[r²SCAN with HSE06 band edges] ilmenite-type MgSnO3, Al(Sn) defect (remark: further charges may be stable): full width at half maximum of the emission band at 300 K for electron capture at charge 0 = 0.74 eV
[r²SCAN] V3Ni2 (space group No. 139), +2% strain along the [001] axis, no transverse cell relaxation: lowest optical-branch frequency at the BZ center (negative for an imaginary mode) = 111.9 cm-1
[HSE12s] β-PbO2 (space group P42/mnm), +0.5% biaxial strain in the (110) plane (remark: doubtful: the gap is so narrow that the bands may be crossed or inverted): theoretical smallest direct gap = 0.350 eV
[r²SCAN] Ca4Hg3Sb (space group No. 139): mean atoms-in-molecules (AIM) basin volume for Ca = 15.1 Å^3, mean atoms-in-molecules (AIM) basin volume for Hg = 37.2 Å^3, mean atoms-in-molecules (AIM) basin volume for Sb = 45.4 Å^3
[r²SCAN+rVV10] In2Te2S (space group Imm2): single-crystal elastic constant C44 = 15.6 GPa, single-crystal elastic constant C55 = 19.4 GPa, single-crystal elastic constant C66 = 7.2 GPa
[r²SCAN+rVV10] Ba3ScP3 (space group No. 62): electron occupation of the 5p subshell per barium atom = 6.0, occupied Ba 5p band centre relative to the VBM = -12.77 eV, electron occupation of the 3d subshell per scandium atom = 1.7, electron occupation of the 3p subshell per phosphorus atom = 4.7, occupied P 3p band centre relative to the VBM = -0.97 eV
[HSE] In2MoO4(TeO3)2 (space group No. 14), V(In) defect, reduced coordinates (0.18, 0.74, 0.13), position 4e: transition level (+1/-1) above Ev = 1.73 eV, transition level (+1/-1) below Ec = 2.18 eV, transition level (-1/-3) above Ev = 1.81 eV, transition level (-1/-3) below Ec = 2.11 eV
[HSE] LiCu2SbS4 (space group No. 121), constrained to the LiCu2BiS4 lattice (remark: without LO-TO splitting): top zone-centre optical mode = 351 cm-1
[BEEF-vdW] Rb3SbSe4 (space group I-43m) (remark: without LO-TO splitting): top zone-centre optical mode = 224 cm-1
[HSE12s] Y10In3Te3 (space group No. 189): near-Fermi-level density of states (DOS, window half-width ≈ 0.4 eV) = 0.610 states/eV per atom
[r²SCAN] Cs2TiF6 (space group No. 225): K/G = 2.73, longitudinal speed of sound = 2.59 km s⁻¹, shear-wave speed cs = 1.29 km s⁻¹, average sound velocity = 1.44 km s⁻¹, Debye temperature TD = 157 K, κ_min = 0.38 W/m-K
[r²SCAN] Nb5Mo4Co (space group No. 123): net spin moment = 0.15 μB/atom
[r²SCAN] Zr3CoNiCuAl3 (space group No. 174): N(EF) = 0.26 per eV per atom
[r²SCAN] Ho2CdTe4 (space group No. 227) (remark: 4f moments left out): net spin moment = 0.00 μB/atom
[r²SCAN] Au8Al2Si (space group No. 71): interband imaginary permittivity ε″ at 3 eV = 10, interband imaginary permittivity ε″ at 5 eV = 4.6
[r²SCAN+U shifted to the HSE06 gap] BaSrCoF6 (space group No. 163): n∞ = 1.45, clamped-ion dielectric permittivity ε(∞) = 2.11, RI at 589 nm = 1.46, birefringence in the long-wavelength limit = 0.016, refractive-index anisotropy at 589 nm = 0.016, Abbe number (νd) = 83
[r²SCAN] Ca2Pd3InGe4 (space group P-4m2): Bader partial charge averaged over Ca sites = 1.43 e, Bader partial charge averaged over Pd sites = -0.79 e, Bader partial charge averaged over In sites = 0.35 e, Bader partial charge averaged over Ge sites = -0.21 e
[r²SCAN] TiFeNiGa (space group No. 216): modulus of rigidity = 87.3 GPa, Young's modulus = 223 GPa, Poisson's ratio = 0.28, crystallographic density Dx = 7.71 g/cm3, bulk modulus = 168 GPa, Ranganathan–Ostoja-Starzewski anisotropy index = 0.57
[GGA-PBEsol] Pb5SSe3Te (space group I4mm), -1.5% uniaxial strain along [001]: atomic volume = 28.7 Å³/atom
[r²SCAN] TiP2 (space group No. 62): frequency of the highest phonon mode = 425 cm-1, phonon band centre = 280 cm-1, ΘD from the first moment of the phonon DOS = 537 K, width of the largest phonon bandgap = 0 cm-1, zero-point energy (ZPE) = 52.1 meV per atom, specific heat at constant volume at 298 K = 0.583 J/g·K
[r²SCAN] MgVN2 (space group No. 166), without spin polarization: near-Fermi-level density of states (DOS, window half-width ≈ 0.4 eV) = 0.496 states/eV per atom, energy difference E − EFM (reference initialized as FM) = 93.54 meV per V atom
[PBEsol + SOC] NaAu2 (space group Fd-3m): relative increase in electrical resistivity with temperature at 300 K = 0.34 % per K, electrical resistivity at 77 K = 2.0 uOhm cm, electrical resistivity ρ at 300 K of a 8 nm wire oriented along the most favourable of the three axes = 32 uOhm cm, current-weighted carrier mean free path ℓ (300 K) = 18 nm, transport relaxation time τtr (Drude model, 300 K) = 18 fs, Wiedemann–Franz electronic thermal conductivity at 300 K = 80 W/m-K
[BLYP] YB6 (space group Pm-3m): longitudinal elastic wave velocity = 8.60 km s⁻¹, vT = 4.63 km s⁻¹, Debye temperature TD = 652 K [measured: Debye temperature 706 K (CaB6-type cubic, single crystal, calorimetric, low-temperature specific heat)]
[r²SCAN+rVV10] Ba7Se5S (space group No. 63): N(EF) = 0.28 per eV per atom